First-principles data

crystal; symmetry; case; functional; remark; result; experiment
fluorite-type terbium dihydride; -; -; PBE; -; formation energy -0.69 eV atom⁻¹; formation enthalpy -50.9 kcal/mol (from dissociation pressures)
Cu2CsAsO4; #141; spin polarization neglected; r2SCAN; -; "ρ 3.75 g/cm3; cohesive energy Ec 4.03 eV atom⁻¹"; -
GaYN2; #156; (0001) in-plane biaxial strain of -1%; HSE06@PBE; -; computed bandgap 2.06 eV; -
Mn5Fe2O4S4; I-4m2; -; r2SCAN; -; "ρ 4.04 g/cm3; signed distance to the hull of all other phases (positive above) 162 meV/atom; cohesive energy Ec 4.51 eV atom⁻¹"; -
Ni3Zn3Si4; Im-3m; -; a learned potential, Reuss's bound at 300 K, on a structure that the potential relaxed and DFT didn't; -; MLFF Reuss bound on the bulk modulus at T = 300 K 127.5 GPa; -
LiBaF3 (lithium barium fluoride); #221; +2% strain applied along the [001] axis; HSE06@PBE; -; computed bandgap 8.73 eV; unstrained LiBaF3 (Pm-3m): optical gap 10.08 eV (single crystal, VUV absorption edge)
ZnBeSe2; #122; indium-for-zinc substitution, site fraction 1/8; PET-OMat-S (machine-learned potential); -; substitutional energy 1.40 eV; -
Ag2BaAs2; #139; -; PBEsol; -; "DOS within ~0.2 eV of EF 0.396 states/eV per atom; direction-averaged Drude plasma frequency 3.058 eV; Drude plasma frequency for light polarized in the basal plane 2.813 eV; bare c-axis plasma frequency ωp,c 3.497 eV; (ρλ)_avg over directions 25.14 10⁻¹⁶ Ω m²; in-plane ρλ product 33.10 10⁻¹⁶ Ω m²"; -
BaAuAs; P63/mmc; -; HSEsol; -; "ρ 8.53 g/cm3; signed distance to the hull of all other phases (positive above) -168 meV/atom"; -
rock salt lanthanum phosphide; #225; uniaxial [001] strain of +1.5%, laterally clamped; r2SCAN; -; "average nearest-neighbor distance ⟨dNN⟩ 3.036 Å; smallest first-neighbour distance of phosphorus 3.036 Å; longest P–neighbour distance in the first coordination sphere 3.081 Å"; -
ZnPdRa; #194; -; r2SCAN; -; formation energy -0.46 eV atom⁻¹; -
NiCrB; #62; -; r2SCAN; -; "shear modulus 150 GPa; E-modulus 363 GPa"; -
BeFeB4; #216; -; PBE; -; formation energy 0.22 eV atom⁻¹; -
antiperovskite Li3HSe; -; -; r2SCAN; -; net magnetization 0.00 μB/atom; -
NaBH4S4; #82; -; r2SCAN; -; atomic volume 18.2 A^3/atom; -
YP (yttrium phosphide); #225; -; SevenNet-0 (machine-learned potential); -; atomic volume 22.9 A^3/atom; volume 22.57 Å³/atom (diffraction)
ThGeO4; I41/amd; -; HSE06; -; formation energy -2.90 eV atom⁻¹; -
Li2PtP; P63/mmc; -; r2SCAN; -; B0 77 GPa; -
MoTi2; #164; -; r2SCAN; -; formation energy -0.07 eV atom⁻¹; -
CdAs2Te2; #20; -; r2SCAN; -; O2 uptake by weight in the first reaction step 9.3 %; -
GaTa3B4; #187; -; r2SCAN; -; atomic volume 11.1 A^3/atom; -
RbLaO2; R-3m; -; r2SCAN; without LO-TO splitting; highest Γ-point phonon frequency 415 cm-1; -
SnV2C MAX phase; -; -; r2SCAN; -; electrical resistivity of a square nanowire 8 nm wide at 300 K (r2SCAN) 28.3 micro-ohm cm; -
FeOCl (iron oxychloride); #59; -; PBE; -; computed smallest direct gap 0.46 eV; -
AuKTe; #67; -; HSE06; -; computed bandgap 2.32 eV; -
GaTe2Se4Cl3; #8; -; rev-vdW-DF2; -; computed smallest direct gap 1.10 eV; -
wurtzite magnesium telluride; #186; -; PBE; -; "ρ 3.65 g/cm3; signed distance to the hull of all other phases (positive above) -446 meV/atom; cohesive energy Ec 2.84 eV atom⁻¹"; "density 3.85 g/cm³ (wurtzite); MgTe (phase not stated): cohesive energy 571 kJ/mol (heats of formation)"
Ir3Rh3Y2B; #160; -; r2SCAN; -; atomic volume 15.2 A^3/atom; -
In4RbBr5; #123; -; r2SCAN; -; atomic volume 32.1 A^3/atom; -
BiTe (bismuth monotelluride); #164; -; r²SCAN+rVV10; -; formation energy -0.23 eV atom⁻¹; formation enthalpy -34 kJ/mol (298 K, EMF of concentration cells)
Sn4TlCs3; #40; -; PBE; -; formation energy -0.28 eV atom⁻¹; -
Ta2Hg3F12; #12; -; HSE06; without LO-TO splitting; highest Γ-point phonon frequency 703 cm-1; -